Experimental results

Measurements on Dy(CuSi)2 (I4/mmm, powder, for Dy) yield an ordered moment of 8.2 μB.